r²SCAN predicts that the (11-20) surface plane of Sn3Co2Te3 (R-3, No. 148) (half a plane of Te termination above Sn3Te2) has a workfunction of 4.5 eV.
r²SCAN gives the (111) surface of D03 Ta3W (Fm-3m) (ending in Ta over Ta and W) a workfunction of 3.8 eV.
r2SCAN+rVV10 predicts that the (0001) surface of 6R-TaS2 (R3m) (ending in S over Ta, S, S, Ta and S) has a workfunction of 6.0 eV. Experimentally, TaS2 (P63/mmc) has a work function of 5.6 eV.
r2SCAN+rVV10 predicts that the (110) surface plane of ZnLa5Te4 (I4/m, No. 87) (LaTe termination above Te) has a workfunction of 3.0 eV.
HISS predicts that the (100) surface of Mg2Pd (I4/mcm) (6.3 Å film) has a workfunction of 3.3 eV.
PBEsol predicts that the (10-10) surface plane of Sn8Co (P-62m, No. 189) (slab thickness = 6.9 Å) has a workfunction of 4.2 eV.
r²SCAN gives the (0001) surface plane of AlPtZr (P-62m, No. 189) (Pt2Al3 termination above Zr3Pt) a workfunction of 4.8 eV.
LDA gives the (0001) surface plane of Pd2Y3 (R-3, No. 148) a workfunction of 3.4 eV.
r²SCAN gives the (100) surface plane of Ni3CoSi4 (P21/m, No. 11) (Si termination above CoNi) a workfunction of 4.9 eV.
r²SCAN gives the (210) surface plane of WTa2Si (P42/nbc, No. 133) a workfunction of 4.4 eV.
r²SCAN gives the (0001) surface of Li3In2 (R-3m) (ending in half a plane of Li over Li and In) a workfunction of 3.0 eV.
HSE06 predicts that a neutral indium-site vacancy (VIn) (5-fold site) in a sheet of In3BiTe6 (calculated in a cell of 40 atoms) (remark: doubtful: the cells may differ in a second way, such as a distortion that only some of them made, so their differences needn't come from the stated change) has a workfunction of 4.2 eV.
HSE06 predicts that the (11-20) surface plane of InMo4GeC2 (P-6m2, No. 187) (slab thickness = 6.2 Å) has a workfunction of 4.1 eV.
r²SCAN gives the (001) surface plane of FeAs4 (C2/m, No. 12) (slab thickness = 13.9 Å) a workfunction of 4.9 eV.
BEEF-vdW predicts that the (101) surface plane of Ga4CuPt (P4/mmm, No. 123) (slab thickness = 13.5 Å) has a workfunction of 4.5 eV.
r²SCAN gives the (10-10) surface plane of Al3Cu2IrHf3 (P-62m, No. 189) (Hf termination above Cu) a workfunction of 3.5 eV.